Computed values

compound; symmetry; system; experiment; theory; remark; result
Ba2Sb2O2Se3; C2/m; -; -; r2SCAN with spin–orbit coupling; The undoped crystal's own electrons and holes change the coefficient by 10 μV/K or more up to 10¹⁸ per cm³ at 900 K, and the second set's often at heavier doping and lower temperature too. Those values hang on the gap, and on giving electrons and holes the same relaxation time. r2SCAN usually makes a gap too narrow. HSE06 gives these bands a gap of 1.39 eV; "undoped electrical conductivity over relaxation time along the best-conducting direction at 600 K 0.00042 ×10¹⁸ per Ω m s; undoped electrical conductivity over relaxation time along the best-conducting direction at 900 K 0.028 ×10¹⁸ per Ω m s; undoped electrical conductivity over relaxation time along the second principal axis at 600 K 0.00019 ×10¹⁸ per Ω m s; undoped electrical conductivity over relaxation time along the second principal axis at 900 K 0.012 ×10¹⁸ per Ω m s; smallest principal value of intrinsic σ/τ at 600 K 3.5e-05 ×10¹⁸ per Ω m s; smallest principal value of intrinsic σ/τ at 900 K 0.0021 ×10¹⁸ per Ω m s"
ZrTi3N; Pm-3m; -; -; DFT (r2SCAN); -; "ε_2^inter(3 eV) 17; ε_2^inter(5 eV) 6.6"
Ca2MgZn3Ga4; P-4m2; -; -; DFT (r2SCAN); -; "ε_2^inter(3 eV) 13; ε_2^inter(5 eV) 5.0"
Pb7SnS8; I4/mmm; Ag substituting for Pb (site 1 of 2), 1 in 14; -; DFT (r2SCAN); -; calculated occupied-unoccupied gap 0.000 eV
RhPdPt; P3m1; -; -; DFT (r2SCAN); -; "L* value 90; CIELAB a* (+ red, − green) 0.00; CIE 1976 b* coordinate 4; CIELAB chroma C* 4"
cubic rhodium (110)/cubic cobalt triantimonide (110) stack; -; -; -; r2SCAN+rVV10 with HSE06 band edges; this method failed a lab check: a barrier's change between two metals on one substrate; "Schottky barrier height for electrons 0.60 eV; Schottky barrier height for holes 0.20 eV"
alpha-stannous sulfide; Pnma; +1% strain applied along the [001] axis; unstrained SnS (Pnma): thermal conductivity = 2.42 W/(m K) (single crystal, 300 K, light flash and DSC); DFT-PBEsol; doubtful: it relaxed to a cell whose proportions differ from the given one's by over 8%; "lowest zone-centre optic mode frequency (negative when imaginary) 38.39 cm^-1; isotropic average of the lattice thermal conductivity tensor at 300 K 2.021 W m-1 K-1; direction-averaged lattice contribution to the thermal conductivity at 300 K with every element isotopically pure 2.057 W m-1 K-1"
Ba6Au5; Immm; -; -; DFT (r2SCAN); -; ΔE_f -0.71 eV/atom
cubic potassium fluoride (100)/cubic SrN2O6 (110) interface, coincidence cell 2; -; -; -; r2SCAN+rVV10 with HSE06 band edges; -; "E_v(film) - E_v(substrate) 0.224 eV; E_c(film) - E_c(substrate) 2.84 eV"
RbGaSn; P6_3/mmc; -; -; DFT (r2SCAN); -; atomic volume 35.4 Å³ per atom
SnP3 on AlN(000-1); -; -; -; DFT (r2SCAN); -; areal energy density of the interface 1.64 J m⁻²
wurtzite GaN; P63mc; vacancy of N next to interstitial H; -; DFT (r2SCAN); -; metastable (+1/0) level relative to the valence band maximum 1.49 eV
RbHg2F8; C2/m; -; -; r2SCAN+rVV10; -; "magnitude of the Hg spin magnetic moment with spin-orbit coupling 0.17 μ_B; total spin magnetic moment with spin-orbit coupling 0.99 μB per formula unit"
CdSr2O3; C2/m; -; -; DFT-PBEsol; -; ΔE_f -2.22 eV/atom
hexagonal CaIn2P2 (0001)/monoclinic titanium trisulfide (001) interface; -; -; -; r2SCAN+rVV10 with HSE06 band edges; -; "E_v(film) - E_v(substrate) 0.0723 eV; E_c(film) - E_c(substrate) 0.127 eV"
chalcopyrite silver selenogallate; I-42d; -; C33 = 70.7 GPa (inelastic neutron scattering), C44 = 21.2 GPa (inelastic neutron scattering), C66 = 24.7 GPa (inelastic neutron scattering); r2SCAN0; -; "elastic constant C33 70.0 GPa; elastic constant C44 23.8 GPa; elastic constant C66 28.0 GPa"
Rb3Sr2CaCl9; P-3m1; -; -; r2SCAN with spin–orbit coupling; -; "SOC-induced split-off energy of the valence band 0.062 eV; valence-band spin splitting 0.00 meV; spin-splitting parameter α of the valence band 0.00 eV Å; CB spin splitting 0.00 meV; conduction-band spin-splitting constant α 0.00 eV Å"
Ba3PbCl4F4; P4mm; -; -; r2SCAN shifted to the HSE06 gap with spin–orbit coupling; -; "static refractive index n(0) 1.80; ion-clamped dielectric constant 3.24; RI at 589 nm 1.83; Δn (long-wavelength limit) 0.023; refractive-index anisotropy at 589 nm 0.026; ν_d 33"
Ag2ICl4; C2/m; -; -; r2SCAN+rVV10; -; ΔE_f -0.48 eV/atom
LiBa4Sb3O12; Im-3m; -; -; DFT (r2SCAN); -; ΔE_f -2.38 eV/atom
BaFe2I8; C2/m; -; -; r2SCAN+U+rVV10; -; maximum spin moment within an atomic sphere 3.82 μ_B
ScSeI; Pmmn; -; -; rev-vdW-DF2; -; "ρ 4.56 g/cm^3; E_compound − E_competing phases -1 meV atom⁻¹"
Cs3(B12H12)Cl; R-3m; electrons; -; r2SCAN with spin–orbit coupling; -; "peak τ-scaled power factor σS²/τ at 300 K 4.7 ×10¹⁰ W/(m K² s); peak τ-scaled power factor σS²/τ at 600 K 17 ×10¹⁰ W/(m K² s); peak τ-scaled power factor σS²/τ at 900 K 32 ×10¹⁰ W/(m K² s)"
Sr2Ag2MgO2Se2; I4/mmm; -; -; PET-OMat-S (machine-learned potential); -; "shear modulus (VRH average) 37.64 GPa; Hill Young's modulus E_H 94.89 GPa; elastic constant C11 126.1 GPa; elastic constant C12 63.12 GPa; elastic constant C13 37.28 GPa; elastic constant C33 86.82 GPa"
TiBeSi; P63/mmc; (10-14) surface; -; DFT (r2SCAN); -; work function Φ 4.60 eV
Cu2HgGeTe2Se2; C2; Sb_Ge center, under the most favorable growth conditions for the defect; -; r2SCAN+rVV10 with HSE06 band edges; -; "ΔE_f(q = +1) with the Fermi energy at the VBM 0.64 eV; ΔE_f(q = 0) with the Fermi energy at the VBM 1.05 eV"
VB3; R-3m; -; -; DFT (r2SCAN); -; lowest zone-centre optic mode frequency (negative when imaginary) 295.4 cm^-1
SrPt2In; Pmma; -; -; DFT (r2SCAN); -; "magnitude of the In quadrupole coupling constant 286 MHz; highest ν_NQR(In) 47.7 MHz"
MoO3 (molybdic anhydride); Cmcm; -; MoO3 (orthorhombic alpha-MoO3, Pnma): band gap = 3.2 eV; hybrid DFT (HSE06); -; calculated band gap 1.10 eV
UNi4Zn; F-43m; neutral V_Ni center, 24 atoms per supercell; -; DFT-PBEsol; -; DOS within ~0.4 eV of E_F 1.276 states/eV per atom
Na3Y2NpS6; C2/m; -; -; DFT (r2SCAN); -; "4d orbital population per Y atom (occupied states) 1.7; 6d orbital population per Np atom (occupied states) 1.9; 5f orbital population per Np atom (occupied states) 4.2; DOS-weighted average of E − E_VBM over occupied Np 5f states -0.32 eV; 3p orbital population per S atom (occupied states) 4.9; DOS-weighted average of E − E_VBM over occupied S 3p states -3.08 eV"
PrCdGa; P-62m; -; -; DFT (r2SCAN); -; "average Bader volume of Pr 23.0 Å³; average Bader volume of Cd 24.2 Å³; average Bader volume of Ga 25.1 Å³"